First-principles data

Task: estimate the r2SCAN meta-GGA result for Mg4NiPt3 (I4/mmm).
Answer: CIELAB lightness L* 85, color coordinate a* 0.00, CIELAB yellow-blue coordinate b* 4 and metric chroma C*_ab 4

Task: estimate the r2SCAN meta-GGA result for SrPd3Si2 (P6/mmm).
Answer: unscreened free-electron (Drude) plasma energy 5.04 eV, smallest principal value of unscreened ħω_p 3.83 eV, lowest plasmon frequency 13.89 eV, quasi-static Q_LSPR (−ε_1/ε_2) at 633 nm 0.42, absorptance averaged over the solar spectrum in the opaque limit 41 % and visible transmittance T_vis at a film thickness of 10 nm 40 %

Task: estimate the r2SCAN+DMFT at 600 K with J = 0.4 eV and a fixed double counting result for V4MnCo3 (Im-3m) (j: 0.4, double counting: fixed, bands: r2scan, kelvin: 600).
Answer: magnetic-ion contribution to the states at the poorer edge of the DMFT gap (0 if there is no gap or a wide band sets it) 0.00 %

Task: estimate the r2SCAN with HSE06 band edges result for PdH on Si(001) (remark: this method failed its lab check).
Answer: Schottky barrier Φ_n 0.64 eV and Schottky barrier Φ_p 0.48 eV

Task: estimate the r2SCAN meta-GGA result for Y6BiP3S2 (C2/m).
Answer: stiffness matrix element C44 81.8 GPa, stiffness matrix element C55 49.1 GPa, stiffness matrix element C66 43.8 GPa, stiffness matrix element C15 19.5 GPa, stiffness matrix element C25 -8.7 GPa and stiffness matrix element C35 -7.1 GPa

Task: estimate the r2SCAN meta-GGA result for Rb4OsO4 (I4/m).
Answer: electron effective mass in the ab plane 19 m_0

Q: What does r2SCAN meta-GGA give for ZnAlON (Pca2_1)?
A: The modulus of the aluminum nuclear quadrupole coupling e²Qq/h is 13.7 MHz, the highest-frequency Al NQR line is 4.07 MHz, the principal component of the electric field gradient at the oxygen site is -5.15 ×10²¹ V/m², the O-site field-gradient asymmetry parameter is 0.15, the modulus of the oxygen nuclear quadrupole coupling e²Qq/h is 3.19 MHz and the highest-frequency O NQR line is 0.953 MHz.

Task: estimate the HSE06 with spin–orbit coupling result for electrons in SrLa4Al4TiO15 (Cmmm).
Answer: 300 K Seebeck coefficient when doped to 1e+18 carriers per cubic centimeter -668 μV K⁻¹, 300 K Seebeck coefficient when doped to 1e+19 carriers per cubic centimeter -470 μV K⁻¹, 300 K Seebeck coefficient when doped to 1e+20 carriers per cubic centimeter -274 μV K⁻¹ and 300 K Seebeck coefficient when doped to 1e+21 carriers per cubic centimeter -94 μV K⁻¹

Q: What does r2SCAN meta-GGA give for HfVAl2 (P4/mmm)?
A: The volume per atom is 16.6 Å^3/atom.

Q: What does r2SCAN+rVV10 give for OsBr2Cl2 (Cmmm)?
A: The enthalpy of formation is -0.46 eV atom⁻¹.

Task: estimate the r2SCAN meta-GGA result for LaRu2IrB2 (Cmmm).
Answer: principal component of the electric field gradient at the lanthanum site 38.3 ×10²¹ V/m², La-site field-gradient asymmetry parameter 0.05, modulus of the lanthanum nuclear quadrupole coupling e²Qq/h 191 MHz, highest-frequency La NQR line 40.8 MHz and Ru-site field-gradient asymmetry parameter 0.39

Task: estimate the DFT (PBEsol) result for gallium orthoniobate (GaNbO4) (I-4) (+1% uniaxial strain parallel to [110]).
Answer: volume per atom 25.0 Å^3/atom
When unstrained GaNbO4 (C2) is measured, the volume is 12.59 Å³/atom (diffraction).

Task: estimate the r2SCAN meta-GGA result for GaSi (P-1).
Answer: volume per atom 19.9 Å^3/atom

Q: What does r2SCAN meta-GGA give for Ba2Pt4ZnAs3 (P-4m2)?
A: The enthalpy of formation is -0.83 eV atom⁻¹.

Task: estimate the r2SCAN+U result for KCeCdCl6 (P-31c).
Answer: average atomic basin volume of potassium from Bader analysis 22.6 Å3, average atomic basin volume of cerium from Bader analysis 20.3 Å3, average atomic basin volume of cadmium from Bader analysis 16.0 Å3 and average atomic basin volume of chlorine from Bader analysis 36.2 Å3

Q: What does r2SCAN meta-GGA give for YRhPd2Ga4 (R-3m)?
A: The closest Pd–Ga contact distance is 2.56 angstrom, the closest Rh–Ga contact distance is 2.59 angstrom and the closest Y–Ga contact distance is 3.00 angstrom.

Task: estimate the r2SCAN meta-GGA result for CaCu6Ge2 (P4/mmm).
Answer: principal component of the electric field gradient at the calcium site -0.14 ×10²¹ V/m², Ca-site field-gradient asymmetry parameter 0.00, modulus of the calcium nuclear quadrupole coupling e²Qq/h 0.135 MHz, highest-frequency Ca NQR line 0.029 MHz, principal component of the electric field gradient at the germanium site 7.37 ×10²¹ V/m² and Ge-site field-gradient asymmetry parameter 0.00

Task: estimate the r2SCAN meta-GGA result for TiTaCo2Ir2Zn2 (P-4m2).
Answer: bulk modulus B_0 213 GPa

Q: What does r2SCAN meta-GGA give for Ca2InSn (P4/mmm)?
A: The enthalpy of formation is -0.61 eV atom⁻¹.

Q: What does r2SCAN meta-GGA give for Sc2Co2Zn (C2/c)?
A: The modulus of the cobalt nuclear quadrupole coupling e²Qq/h is 19.1 MHz, the highest-frequency Co NQR line is 4.02 MHz, the principal component of the electric field gradient at the zinc site is -6.86 ×10²¹ V/m², the Zn-site field-gradient asymmetry parameter is 0.43, the modulus of the zinc nuclear quadrupole coupling e²Qq/h is 20.2 MHz and the highest-frequency Zn NQR line is 5.87 MHz.

Q: What does r2SCAN meta-GGA give for SmCuSn (P6_3mc)?
A: The unscreened free-electron (Drude) plasma energy is 1.82 eV, the smallest principal value of unscreened ħω_p is 1.20 eV, the lowest plasmon frequency is 13.62 eV, the absorptance averaged over the solar spectrum in the opaque limit is 49 %, the visible transmittance T_vis at a film thickness of 10 nm is 22 % and the width of the hyperbolic region is 0.02 eV.

Task: estimate the HSE06 hybrid DFT result for Lu15ScO24 (C2).
Answer: calculated energy band gap 5.42 eV

Task: estimate the r2SCAN+rVV10 result for C14H21NO4 (P-1).
Answer: stiffness matrix element C44 6.7 GPa, stiffness matrix element C55 5.5 GPa, stiffness matrix element C66 6.9 GPa, stiffness matrix element C14 0.5 GPa, stiffness matrix element C15 1.2 GPa and stiffness matrix element C16 -0.9 GPa

Task: estimate the DFT (PBEsol) result for TiRh2Zn (P4/mmm).
Answer: resistivity ρ at 300 K 19.3 uOhm cm

Task: estimate the optB88-vdW result for HfAg2 (P4/nmm).
Answer: enthalpy of formation -0.07 eV atom⁻¹

Q: What does r2SCAN+rVV10 give for C8H8Br2 (P2_1/c)?
A: The root-mean-square displacement of bromine atoms along a at 298 K is 0.182 angstrom, the rms vibrational amplitude of Br in the b direction at 298 K is 0.181 angstrom and the √⟨u_c²⟩ of Br at 298 K is 0.182 angstrom.

Task: estimate the HSE06 hybrid DFT result for NaTl2NpS4 (P2/m).
Answer: calculated smallest direct band-gap energy E_g,dir 0.73 eV

Task: estimate the r2SCAN+rVV10 result for Mg4Te3S (Pmm2).
Answer: bulk modulus B_0 43 GPa

Task: estimate the r2SCAN meta-GGA result for La4Se3S (Pm-3m) (at the lattice parameters of Y4Se3S).
Answer: e-ph coupling constant 0.381 and electron mean free path λ (300 K) 9.188 nm

Q: What does the study of adsorption in HSE06+D4 (starting from r2SCAN+rVV10's structures) give for the (110) surface of chalcopyrite cadmium tin diarsenide?
A: The O* adsorption energy ΔE_ads (hybrid DFT, HSE06+D4) is 1.30 eV, the S* adsorption energy ΔE_ads (hybrid DFT, HSE06+D4) is 0.01 eV and the E_ads(O) − E_ads(S) (HSE06+D4) is 1.29 eV.

Q: What does r2SCAN+rVV10 with HSE06 band edges give for the P4_2/nmc HfO2(001)/Fm-3m YN(100) interface?
A: The VBO (HfO2 − YN) is -3.32 eV and the CBO (HfO2 − YN) is 1.92 eV.

Task: estimate the r2SCAN+rVV10 result for a P6/mmm YGa2(0001)/Fm-3m Rb2Se(111) stack (remark: this method failed a lab check: work of separation).
Answer: work of separation (WoS) 0.63 J/m^2